{"compound": "Rb2TiI4Br2", "space_group": "C2/m", "method": "HSE06", "calculated band gap Eg [eV]": 1.90}
{"compound": "HgIn2S4", "space_group": "Fd-3m", "system": "on the r2SCAN structure", "method": "G0W0 from r²SCAN", "calculated band gap Eg [eV]": 1.55, "experimental value": "band gap 2.0 eV (spinel)"}
{"compound": "Zr4Pt2CN", "space_group": "P-3m1", "method": "r²SCAN", "calculated band gap Eg [eV]": 0.00}
{"compound": "BeGa2SnO6", "space_group": "Pnma", "method": "HSE06", "calculated band gap Eg [eV]": 4.38}
{"compound": "La2BiO2", "space_group": "I4/mmm", "system": "+0.8% biaxial strain in the (001) plane", "method": "v2-sregTM", "calculated band gap Eg [eV]": 0.00}
{"compound": "GeSb2S4", "space_group": "R-3m", "method": "r²SCAN", "calculated band gap Eg [eV]": 0.61}
{"compound": "ordered TaSi0.5Ge1.5", "space_group": "Cm", "method": "HSE06", "calculated band gap Eg [eV]": 0.00, "experimental value": "TaSi0.5Ge1.5 (alloy): band gap 0 eV (metallic, no gap)"}
{"compound": "PbBiO(AsO4)", "space_group": "C2/m", "method": "HSE06", "calculated band gap Eg [eV]": 3.75}
{"compound": "ZrTaSnSe6", "space_group": "P3m1", "method": "HSE06+D3(BJ)", "calculated band gap Eg [eV]": 0.00}
{"compound": "Hf3Co8Au", "space_group": "P3m1", "method": "r²SCAN", "calculated band gap Eg [eV]": 0.00}
{"compound": "Fr5IrO6", "space_group": "C2/m", "method": "r²SCAN", "calculated band gap Eg [eV]": 0.00}
{"compound": "FrLaMnTe3", "space_group": "Cmcm", "method": "r²SCAN+rVV10", "calculated band gap Eg [eV]": 1.83}
{"compound": "1T-NbSe2", "space_group": "P-3m1", "method": "HSE06+D3(BJ)", "calculated band gap Eg [eV]": 0.00, "experimental value": "NbSe2 (P63/mmc): band gap 0 eV (a metal, no gap)"}
{"compound": "PbCeF6", "space_group": "P2/c", "method": "r²SCAN", "calculated band gap Eg [eV]": 1.88}
{"compound": "CuRuAl2", "space_group": "P4/mmm", "system": "superlattice with 1/1 periodicity", "method": "rSCAN", "calculated band gap Eg [eV]": 0.00}
{"compound": "cubic perovskite barium zirconium oxide", "method": "TASK", "calculated band gap Eg [eV]": 4.43, "experimental value": "band gap 4.8 eV (cubic perovskite, powder, UV-visible spectroscopy)"}